Computed values

| Compound | Space group | Case | measured | Theory | Remark | Result |
|---|---|---|---|---|---|---|
| Mg5InGa | Ima2 | - | - | r2SCAN meta-GGA | - | shear modulus 23 GPa; Young's modulus 59 GPa |
| KO3Br | R3m | - | - | GW (G₀W₀@PBE) | - | theoretical band gap 6.12 eV |
| ScGaAlN3 | P3m1 | neutral Al vacancy (site 2 of 2), 36-atom cell, from the pure elements | - | r2SCAN meta-GGA | doubtful: it includes the strain energy of another functional's geometry | formation energy 8.49 eV |
| K5IO6 | C2/m | - | - | r2SCAN meta-GGA | - | net magnetic moment 0.00 μB/atom |
| SiGe | P-3m1 | +1.2% uniaxial strain along [0001] | - | r2SCAN meta-GGA | - | energy relative to the unstrained cell 1.801 meV/atom; uniaxial stress, positive in tension 2.296 GPa |
| Al3NP2 | P3m1 | -0.8% (11-20) biaxial strain | - | r2SCAN meta-GGA | - | lattice constant a 3.593 Å; lattice constant c 8.887 Å; density 2.604 g/cm³; mean distance to the nearest neighbour 2.115 Å; shortest distance from N to its first shell of neighbours 1.882 Å; longest distance from N to its first shell of neighbours 2.155 Å |
| Mg2Ni3Ga | P6_3/mmc | - | - | r2SCAN meta-GGA | - | volume 13.5 Å³/atom |
| EuBeSiS4 | I222 | - | - | r2SCAN+rVV10 | - | formation energy -1.41 eV/atom |
| LiHf2Re | Fm-3m | - | - | linear response in PBEsol | - | electron-phonon coupling λ 0.45 |
| CaTi2N2Cl4 | C2/m | - | - | HSE06 hybrid DFT | - | theoretical least direct gap 3.27 eV |
| wurtzite zinc sulfide | P6_3mc | -1% [0001] uniaxial strain | unstrained ZnS (2H, P63mc): band gap = 3.91 eV (2 K, gap at Gamma) | vdW-DF | - | theoretical smallest direct gap 2.116 eV |
| hexagonal close-packed osmium | - | - | resistivity = 9.5 μΩ cm (hexagonal close packed, 293 K) | DFT (PBEsol) | - | phonon-limited resistivity at 300 K 6.9 μΩ cm |
| PbGe4Se5 | R3m | - | - | r2SCAN+rVV10 | - | net magnetic moment 0.00 μB/atom |
| K2Ca3Cu2O4(CO3)2 | Cmce | - | - | r2SCAN linear response, mean field | - | mean-field Néel temperature by linear response 403 K |
| Cs3Bi (cesium bismuthide) | Fm-3m | - | - | GLLB-SC | - | mean electron effective mass 0.20 m_e |
| CrB-type calcium monosilicide | Cmcm | +1.6% (001) biaxial strain | CaSi (Cmcm): highest zone-centre phonon = 355.9 cm⁻¹ (film, micro-Raman at room temperature) | DFT (PBEsol) | without LO-TO splitting | highest zone-center phonon frequency 382 cm-1 |
| V2GaAl5 | P4/mmm | - | - | r2SCAN meta-GGA | - | net magnetic moment 0.00 μB/atom |
| ZrTi2HfN4 | P4mm | - | - | DFT (PBE) | - | volume 10.9 Å³/atom |
| NbCrGe | P-62m | - | - | r2SCAN meta-GGA | - | density 7.75 g/cm³; cohesive energy 4.90 eV/atom; states at Fermi level 0.76 per eV per atom |
| InAlSb2 | P-4m2 | -2.25% biaxial strain in the (001) plane | - | DFT-LDA | - | volume 30.6 Å³/atom |
| KNbO2 | P6_3/mmc | - | - | DFT-LDA | - | lowest optical phonon at the zone centre (negative if imaginary) 76.13 cm⁻¹ |
| SrBr2 (strontium bromide) | Pmn2_1 | - | SrBr2 (P4/n): density = 4216 kg/m³, or 4.216 g/cm³ (297 K), cohesive energy = 263.6 kcal/mol | r2SCAN meta-GGA | - | density 3.95 g/cm³; energy above competing phases 11 meV/atom; cohesive energy 3.89 eV/atom |
| KAg2BS3 | Cmc2_1 | - | - | r2SCAN+rVV10 | - | formation energy -0.60 eV/atom |
| LuBeF5 | Pnma | - | - | r2SCAN meta-GGA | - | density 3.77 g/cm³; cohesive energy 5.75 eV/atom |
| SnGe | P6_3mc | - | - | PET-OMat-S (machine-learned potential) | - | formation energy 0.03 eV/atom |
| BaRh4O8 | C2/m | - | - | r2SCAN meta-GGA | - | largest atomic moment 0.26 μB; magnetisation 0.00 T; lead of parallel spins over the best other order -5 meV per magnetic atom |
| B2 MgSc | Pm-3m | - | - | r2SCAN meta-GGA | - | electron-phonon coupling constant λ 0.314; electrons' mean free path at 300 K 5.411 nm |
| LiVSe2 | P6_3/mmc | - | - | r2SCAN meta-GGA | - | largest atomic moment 1.61 μB; magnetisation 0.00 T; lead of parallel spins over the best other order -184.2 meV per magnetic atom |
| rutile tin dioxide | - | pressure: 6 GPa | SnO2 (P42/mnm): band gap = 3.5 eV (n-type electrode) | GW (G₀W₀@PBE) | - | theoretical smallest direct gap 2.773 eV |
| Rb4I3F | Pm-3m | - | - | DFT-LDA | - | elastic Debye temperature 131.4 K |
| Ca3PbS4 | Pmmm | - | - | a calculation of effective masses (r2SCAN on HSE06's structure, without spin-orbit coupling) | - | hole mass in the lightest direction 0.188 mₑ; hole mass in the heaviest direction 1.099 mₑ; holes' distance to the next band at their edge 1.43 eV |
| RuW2MoC4 | Pmm2 | - | - | SevenNet-0 (machine-learned potential) | - | bulk modulus 263 GPa |